At the DFT-r2SCAN level, Li₇TaO₆ [R3] ([0001] axis strained uniaxially by +1.2%) shows a static dielectric constant ε0 of 12.6.
According to r2SCAN+rVV10, Ce6PaS12 [R-3] has a density of states at the Fermi level of 1.06 per eV per atom.
At the DFT-r2SCAN level, Pd₂VTe₄ [C2/m] shows an occupation n_5p per Te atom of 4.2 and a normalized first moment of the occupied Te 5p projected density of states about EF of -3.56 eV.
According to r2SCAN shifted to the HSE06 gap, Ba₂B₁₀O₁₇ [P1̄] has a 589 nm refractive index along an indicatrix axis inclined at 15° to b of 1.61, an index of refraction at 26° to the a-axis for a wavelength of 589 nm of 1.64 and an index of refraction at 589 nm for light polarized 36° from the c-axis of 1.67.
At the DFT-HSE06 level, In₃CrO₆ [R3̄] shows a largest sphere-integrated Cr moment magnitude of 2.50 Bohr magnetons.
At the r2SCAN+U+rVV10 level, SnV₂Br₆ [C2/m] shows an electron effective mass of 1.70 m_0.
According to DFT-r2SCAN, a neutral vacant Ni site (5-fold site) in Ca₂Ni₃GaGe₄ [P4̄m2] (30 atoms/cell) has a density of states within about 0.4 eV of the Fermi energy of 0.425 states/eV per atom.
At the r2SCAN+rVV10 with HSE06 band edges level, a Cu (111) contact to La₂Pd₂O₅ (100) (remark: this method failed a lab check: a barrier's change between two metals on one substrate) shows an electron barrier height of 0.668 eV and a hole barrier height of 2.19 eV.
According to OFR2, WPd2Cd [R-3m] has a density of states within about 0.4 eV of the Fermi energy of 0.752 states/eV per atom.
At the SevenNet-0 (machine-learned potential) level, ThNCl [R3̄m] shows a volume per atom of 24.2 A^3/atom.
At the DFT-r2SCAN level, ordered PbZr₀.₇₅Ti₀.₂₅O₃ [Pm] shows a Fröhlich α (holes) of 2.34, a binding energy of the hole polaron of 143 meV, a hole polaron effective mass of 1.3 m_0 and a mean polar LO phonon energy of 59 meV.
At the DFT-r2SCAN level, Al₉P [P4/m] shows a density of 2.89 g/cm³, a decomposition energy ΔEd (compound minus competing phases) of 212 meV atom⁻¹, a cohesive energy (E_coh) of 3.51 eV/atom and a D(EF) of 0.33 per eV per atom.
According to rVV10, C6H3I2NSe3 [P-1] (+3% uniaxial strain along [010], other dimensions held) has a strain energy Es of 0.949 meV atom⁻¹ and an axial stress under uniaxial loading (tensile positive) of 0.530 GPa.
At the DFT-r2SCAN level, NiCuSi [P6₃/mmc] shows an imaginary part of the dielectric constant due to interband transitions at 0.5 eV of 10, an imaginary part of the dielectric constant due to interband transitions at 0.75 eV of 10, an imaginary part of the dielectric constant due to interband transitions at 1 eV of 14, an imaginary part of the dielectric constant due to interband transitions at 1.25 eV of 14, an imaginary part of the dielectric constant due to interband transitions at 1.5 eV of 14 and an imaginary part of the dielectric constant due to interband transitions at 2 eV of 15.
According to r2SCAN with spin–orbit coupling, positive charge carriers (holes) in AgBiW₂O₈ [C2/m] (remark: The holes are so heavy that they may hop rather than move in bands, which the calculation assumes) has a peak thermoelectric power factor per relaxation time at 300 K of 7.6 ×10¹⁰ W/(m K² s), a peak thermoelectric power factor per relaxation time at 600 K of 8.5 ×10¹⁰ W/(m K² s) and a peak thermoelectric power factor per relaxation time at 900 K of 8.8 ×10¹⁰ W/(m K² s).
According to PBEsol+DMFT, ordered Cr₃Sn₀.₅Si₀.₅ [Pm3̄] has a largest persistent d-electron local moment in the paramagnet of 0.184 Bohr magnetons, a largest instantaneous d-shell magnetic moment of 1.975 Bohr magnetons and a QP mass enhancement of 1.300.
According to r2SCAN+rVV10, a film of SrSb₂O₆ (101̄2) on ZnGa₂S₄ (100) has a W_sep of 0.709 J/m^2, a shortest distance across the interface of 1.90 Å and an interface dipole potential of -1.18 eV.
According to DFT-r2SCAN, Rb₂K₂V₂O₇ [C2/m] has a ΔEf of -2.47 eV/atom.
According to r2SCAN with spin–orbit coupling, conduction-band electrons in BaSeO₃ [P2₁/m] has a 300 K Seebeck coefficient when doped to 1e+18 carriers per cubic centimeter of -597 uV/K, a 300 K Seebeck coefficient when doped to 1e+19 carriers per cubic centimeter of -400 uV/K, a 300 K Seebeck coefficient when doped to 1e+20 carriers per cubic centimeter of -215 uV/K and a 300 K Seebeck coefficient when doped to 1e+21 carriers per cubic centimeter of -84 uV/K.
At the DFT-r2SCAN level, ZrFeRuSn [F4̄3m] shows an E_above_hull of 159 meV atom⁻¹, a cohesive energy (E_coh) of 5.30 eV/atom, a density of 9.23 g/cm³ and a DFT+SOC formation energy of -0.317 eV/atom.
At the r2SCAN+U level, SrMg₃₀MnO₃₂ [P4/mmm] shows an absolute value of the nuclear quadrupole coupling constant of manganese of 10.8 MHz and a highest Mn NQR frequency of 3.24 MHz.
At the DFT-r2SCAN level, GaTaO₄ [C2/m] shows a single-axis rms displacement u_rms (Ga, 298 K) of 0.065 Å, a single-axis rms displacement u_rms (Ta, 298 K) of 0.056 Å and a single-axis rms displacement u_rms (O, 298 K) of 0.082 Å.
According to DFT-r2SCAN, Y₂CoRhAl₄ [Amm2] has an optical absorption per unit volume of a small spherical particle in water between 400 and 700 nm of 17 μm²/μm³ and an optical absorption per unit volume of a small spherical particle in water between 700 and 1350 nm of 6.1 μm²/μm³.
According to DFT-r2SCAN, MnFe₅Rh₆ [Cmmm] has a ρ × λ (worst axis) of 17.1 ×10⁻¹⁶ Ω m² and a spin polarization of the current of 67 %.
At the HSE06 with spin–orbit coupling level, positive charge carriers (holes) in NaMgH₃ [Pnma] shows a highest power factor normalised by the relaxation time at 300 K with a Seebeck coefficient of magnitude no less than 100 microvolts per K of 5.3 ×10¹⁰ W/(m K² s).
According to r2SCAN+rVV10, Rb2SbBrCl6 [P-1] has a Vzz at the Sb nucleus of 6.25 ×10²¹ V/m², a η of the EFG at Sb of 0.14, an absolute value of the nuclear quadrupole coupling constant of antimony of 82.0 MHz, a highest Sb NQR frequency of 24.5 MHz, a Vzz at the Br nucleus of 7.07 ×10²¹ V/m² and a η of the EFG at Br of 0.50.
According to DFT-r2SCAN, Mn₃O [P6₃22] (at the lattice parameters of Mn₃N) has a total magnetic moment per atom of 2.53 μB/atom.
At the DFT-r2SCAN level, a TiCoPt(1 1 2) slab [P4/nmm] shows a surface energy per unit area of 1.99 J/m^2.
According to DFT-r2SCAN, Er₂Ta₃Ir₁₅ [P4/mmm] has a density of 20.41 g/cm³, a decomposition energy ΔEd (compound minus competing phases) of 36 meV atom⁻¹ and a D(EF) of 0.53 per eV per atom.
According to r2SCAN shifted to the HSE06 gap, CaLuCuSe₃ [Cmcm] has a calculated energy difference ΔE (absorption onset minus band gap) of 0.77 eV, a direct absorption onset at α = 10 μm⁻¹ of 3.61 eV, a direct absorption coefficient at 589 nm of 0.00 per μm and a η_max of an ideal 0.5 μm thick solar cell (direct transitions only) of 9.5 %.
In the lab, La2Sb (I4/mmm) shows a formation enthalpy of -293.8 kJ/mol, or -1.015 eV/atom (300 K, direct-reaction isoperibol calorimetry). At the r2SCAN+SOC level, La₂Sb [P4/nmm] (remark: doubtful: it includes the strain energy of another functional's geometry) shows a ΔEf of -1.04 eV/atom.
According to DFT-r2SCAN, a-B₂O₃-Al₂O₃-SiO₂ (31 mol% B₂O₃ and 27.8 mol% Al₂O₃, balance SiO₂) (remark: a learned potential made the glass) has an ε(0) of 4.567.